According to PET-MAD, anharmonic (SCPH), at 300 K, on a structure that the potential relaxed and DFT didn't, beta-silver molybdate (Ag2MoO4) (temperature: 300) has a MLIP-based SCPH volume V at T = 300 K of 14.46 Å^3/atom and a vibrational entropy at 300 K by SCPH in a learned potential of 212.1 J/(mol K). Experiment gives Ag2MoO4 (Fd-3m) a volume of 14.45 Å³/atom (298 K, diffraction) and a standard entropy of 220.8 J/(mol K) (298.15 K, low-temperature heat capacity).